Computed values

formula, space group, case, experimental value, theory, remark, result
tetragonal InGaSb₂(100) [zincblende (110)] with a Cu3Au-type NbIr₃(110) overlayer, -, -, -, r²SCAN+rVV10, -, minimum distance across the interface d_min 2.46 angstrom; interface dipole -0.15 eV
monoclinic ZnAs₂(100) with a cubic CoAl(100) overlayer, -, -, -, r²SCAN+rVV10, -, minimum distance across the interface d_min 2.26 angstrom; interface dipole 0.49 eV
SnHg₄Se₂Te₃, #8, -, -, TASK, -, DOS near EF (about ±0.2 eV) 0.186 states/eV per atom
Sc₅Te₆, #164, -, -, r²SCAN+rVV10, -, N(EF) with SOC 0.51 per eV per atom
MgVN₂, #13, -, -, DFT-r2SCAN, -, theoretical density 4.57 g/cc; E_hull (compound itself excluded from the hull) 23 meV per atom; cohesion energy 5.17 eV per atom
CaMg₂In₂N₄, #8, -, -, DFT-PBEsol, -, enthalpy of formation -0.44 eV per atom
La₄AuTe₃, #221, temperature: 300, -, DFT-HSE06, "without scattering by electrons; metallic, and in good metals electrons carry most of the heat; the lattice part leaves out scattering by electrons, so may be too high", "HSE06 BTE lattice thermal conductivity κL in the best-conducting direction at 300 K 7.89 W/m·K; isotopically pure mean κL at 300 K (HSE06, BTE) 8.00 W/m·K; κ_lat (a axis, 300 K, HSE06 BTE) 7.89 W/m·K; κ_lat along the b axis at 300 K from the phonon Boltzmann equation in HSE06 7.89 W/m·K; lattice thermal conductivity along the c axis at 300 K (BTE, HSE06) 7.89 W/m·K"
Ru/InAs(100) Schottky contact, -, -, -, r²SCAN with HSE06 band edges, this method failed a lab check: a barrier's change between two contacts on one III–V crystal; this method failed a lab check: a barrier's change between two nitrides or other such compounds on Si or Ge, Ec − EF at the interface -0.33 eV; EF − Ev at the interface 0.58 eV
Ba₂N (dibarium nitride), #129, -, -, DFT-r2SCAN, -, lowest optical phonon frequency at Γ (imaginary shown as negative) 23.20 1/cm
Na₂SnH₆, #225, -, -, DFT-PBEsol, without LO-TO splitting, highest-frequency Γ mode without LO–TO splitting 1505 1/cm
hcp Hf, P63/mmc, -, volume 22.38 Å³/atom (diffraction), DFT-r2SCAN, -, V/N 22.4 A^3/atom
Ni₂₀Zn₃P₆, #225, -, -, DFT-r2SCAN, -, Ni 3d PDOS at EF (states/eV/Ni atom) 0.30; Zn 3d PDOS at EF (states/eV/Zn atom) 0.004; P 3p PDOS at EF (states/eV/P atom) 0.13
Gd6BiO12, R-3, "O 1s core level, reference: IrO2, in space group 136", -, DFT-r2SCAN, -, electron binding energy with the Fermi level taken as zero 527.15 eV; BE shift -2.85 eV; initial-state shift -3.38 eV; final-state contribution to the CLS 0.54 eV
orthorhombic CdP₂(100) with a tetragonal BaSrTi₂O₆(100) [perovskite (110)] overlayer, -, -, -, r²SCAN+rVV10, -, W_sep 0.62 J/m2; minimum distance across the interface d_min 1.59 angstrom; interface dipole 0.26 eV
Mg(N3)2, Fddd, -, -, DFT-HSE06, -, calculated min. direct gap 5.68 eV; theoretical density 1.27 g/cc; E_hull (compound itself excluded from the hull) 374 meV per atom
Sr₂CaRuO₆, #225, -, -, DFT-r2SCAN, -, saturation magnetization 0.17 T; spin polarization P at the Fermi energy 100 %
Fe₃Ir₁₃, #38, -, -, DFT-r2SCAN, -, elastic modulus c44 234 GPa; elastic modulus c55 232 GPa; elastic modulus c66 229 GPa
V4O3F5, Cm, -, -, r²SCAN+U, -, mh* (13° from a*) 1.2 m_e; hole effective mass along the b axis 6.0 m_e; mh* (13° from c) 17 m_e
PtF5, C2/c, -, -, r²SCAN+rVV10, -, elastic modulus c46 1.2 GPa
aragonite-type lanthanum borate, -, positive charge carriers (holes), -, HSE06 + SOC, -, 900 K Seebeck coefficient when doped to 1e+18 carriers per cubic centimeter 797 uV/K; 900 K Seebeck coefficient when doped to 1e+19 carriers per cubic centimeter 598 uV/K; 900 K Seebeck coefficient when doped to 1e+20 carriers per cubic centimeter 400 uV/K; 900 K Seebeck coefficient when doped to 1e+21 carriers per cubic centimeter 201 uV/K
V₆CoAl, #200, -, -, DFT-r2SCAN, -, G 92.5 GPa; Young's modulus 240 GPa; ν 0.30; theoretical density 6.30 g/cc; bulk modulus (K) 199 GPa; universal anisotropy factor AU 0.16
ordered LiHg₀.₅Zn₀.₅F₄, #12, -, -, DFT-r2SCAN, -, average Bader volume of Li 3.1 Å3; average Bader volume of Hg 15.3 Å3; average Bader volume of Zn 8.0 Å3; average Bader volume of F 13.8 Å3
ordered ThGe₀.₅Si₀.₅, #26, -, -, DFT-r2SCAN, -, "plasma frequency anisotropy ωp,mid/ωp,max along the principal axes 0.95; flat-surface solar absorptance 42 %; visible light transmittance of a film 10 nm thick 22 %; negative of the ratio of the real to the imaginary part of the permittivity at 633 nm 0.00; spectral reflectance at 633 nm 56 %; 633 nm reflectivity contrast between light polarizations 5 points"
Os2NbGa, Fm-3m, -, -, DFT-r2SCAN, -, total magnetic moment per atom 0.00 μB per atom